Computed values

formula  space group  case  theory  remark  result  experiment
triclinic Li₁₁Sb₂N₇  P1  -  r2SCAN+rVV10  -  ΔHf -0.48 eV per atom  -
CuAu-ordered AlGaN₂  P4̄m2  -  PET-OMat-S (machine-learned potential)  -  volume per atom 11.2 Å^3/atom  -
antifluorite Li₂S  Fm3̄m  under biaxial strain of +2.4% in the (111) plane, other dimensions fixed  AM05  -  effective mass of electrons 0.41 m₀  -
VNBr2  Imm2  -  r2SCAN+rVV10  -  ΔHf -0.65 eV per atom  -
monoclinic KSbP₂S₆  P2₁  start: r²SCAN  GW (G0W0@r2SCAN)  -  computed bandgap energy 3.59 eV  band gap 2.9 eV (powder, 295 K, UV-vis diffuse reflectance)
trigonal Al₂Ga₃Sc  P3̄m1  -  r2SCAN, from the optical spectrum  -  Drude plasma energy ħω_p 4.35 eV  -
rhombohedral Si₇C  R3  -  SCAN  doubtful: it includes the strain energy of another functional's geometry  enthalpy of mixing ΔH_mix with respect to pure Ia3̄ silicon and Ia3̄ carbon 47.54 meV atom⁻¹  -
cubic TlK₂Sb  Fm3̄m  -  HSE06 hybrid DFT  -  computed bandgap energy 1.06 eV  -
monoclinic CPNBr₂  P2₁  -  r2SCAN+D4  -  theoretical density 2.78 g/cm^3  -
monoclinic NbTiSbO₆  Cc  -  r2SCAN with independent particles and HSE06's gap, at long wavelengths  -  independent-particle birefringence Δn in the long-wavelength limit 0.072; n(0) (IPA) 2.33  -
TiTaSi4  Amm2  -  DFT (PBE)  -  average DOS within approximately ±0.2 eV of the Fermi level 0.427 states/eV per atom  -
α-WC  -  under biaxial strain of +3% in the (0001) plane, other dimensions fixed  DFT (PBE)  -  computed bandgap energy 0.00 eV  unstrained WC (P-6m2): band gap 0 eV (a metal, no gap)
tetragonal ZnSrBr₄  I4₁/a  -  r2SCAN+rVV10  -  theoretical density 4.43 g/cm^3; formation energy with respect to competing phases 13 meV atom⁻¹; atomisation energy per atom 3.30 eV per atom  -
rhombohedral Hg₂CsI₅  R32  start: r²SCAN  G0W0@r2SCAN  -  lowest direct QP gap from one-shot GW starting from r2SCAN 2.61 eV; r2SCAN-based G0W0 direct–fundamental gap difference 0.00 eV  -
orthorhombic PbRa₂O₄  Pbam  -  r2SCAN meta-GGA  -  theoretical density 9.00 g/cm^3; formation energy with respect to competing phases 119 meV atom⁻¹; atomisation energy per atom 4.45 eV per atom  -
rhombohedral Cs₂HBr  R3̄m  -  G0W0 with the Bethe-Salpeter equation (from r2SCAN)  -  lowest direct excitonic transition energy from G₀W₀ and the Bethe–Salpeter equation 4.63 eV; computed Eb of the optical-gap exciton 1.04 eV  -
monoclinic YOBr₃  P2₁  -  r2SCAN+rVV10  -  computed Kane energy at the minimum direct band gap 0.01 eV  -
trigonal Zr₂HfCN₂  P3m1  -  PET-MAD-S 1.6 (machine-learned potential)  without LO-TO splitting  highest Γ-point phonon frequency 566 cm⁻¹  -
CsHgCl3  I4/mcm  -  HSE06, on r2SCAN's cells  -  HSE06 gap pressure coefficient ∂Eg/∂p -366.2 meV per GPa  -
monoclinic SrZnS₄C₄N₄  C2  -  r2SCAN meta-GGA  -  theoretical density 2.14 g/cm^3; formation energy with respect to competing phases 282 meV atom⁻¹; atomisation energy per atom 4.84 eV per atom  -
orthorhombic Cs₂P₂Se₆  Immm  -  r2SCAN+rVV10  -  magnetic moment per atom 0.00 Bohr magnetons per atom  -
Gd8O5N4H2  R-3m  -  r2SCAN meta-GGA  -  maximum on-site magnetic moment 6.89 Bohr magnetons; magnetic polarization J 0.00 T; FM stabilisation energy against the most favourable competing order -2 meV per magnetic atom  -
orthorhombic Ni₂Cs₁₀O₄Te₃  Pmmm  -  DFT (PBE)  -  theoretical density 4.17 g/cm^3; formation energy with respect to competing phases 118 meV atom⁻¹; atomisation energy per atom 2.89 eV per atom  -
cubic Y₃La  Pm3̄m  (111)-oriented surface  DFT (PBE)  -  surface energy γ 0.89 J/m²  -
trigonal PbRb₂F₆  P3̄m1  -  HSE06 hybrid DFT  -  computed bandgap energy 5.66 eV  -
tetragonal Ga₂BAs₃  I4̄m2  -  DFT (PBEsol)  -  a-axis lattice constant 3.774 angstrom; lattice parameter c 16.54 angstrom; theoretical density 5.287 g/cm^3; average nearest-neighbor distance ⟨dNN⟩ 2.301 angstrom  -
rhombohedral WNbLiO₆  R3  -  HSE06 hybrid DFT  -  computed bandgap energy 4.51 eV  -
rhombohedral Pt₂H  R3m  -  r2SCAN+rVV10  -  theoretical density 18.82 g/cm^3; formation energy with respect to competing phases 98 meV atom⁻¹; atomisation energy per atom 4.76 eV per atom; total DOS at the Fermi energy 0.51 per eV per atom  -
ZrS2  -  sheet, two layers, parallel, S over a deeper S  DFT-LDA  -  EA 5.61 eV  -
monoclinic Hg₅Sr₄O₈I₂  C2/m  -  r2SCAN meta-GGA  -  ΔHf -1.56 eV per atom  -
AlBN2  Cm  -  DFT (PBE)  -  volume per atom 8.3 Å^3/atom  -
orthorhombic Ra₂IBr₃  Pmn2₁  -  r2SCAN+rVV10  -  theoretical density 6.01 g/cm^3; formation energy with respect to competing phases 8 meV atom⁻¹; atomisation energy per atom 3.95 eV per atom  -